L12 TiCo$_3$, +2.4% uniaxial strain parallel to [111]
functional: EAM (force field)
average volume per atom: 13 Å^3/atom
experimental value: unstrained TiCo3 (Pm-3m): volume 11.38 Å³/atom (diffraction)

lutetium scandium gold oxide (LuScAu$_2$O$_6$) (space group P2/m, #10), ε$_{biax}$ = +4.5% in the (100) plane
functional: PET-MAD-S 1.6 (machine-learned potential)
average volume per atom: 14 Å^3/atom

Mg-Co-Al compound MgCo$_5$Al$_4$ (space group P4/mmm, #123)
functional: DFT-r2SCAN
average volume per atom: 12 Å^3/atom

Ca2InGaO5 (space group Cmc21)
functional: DFT-r2SCAN
average volume per atom: 13 Å^3/atom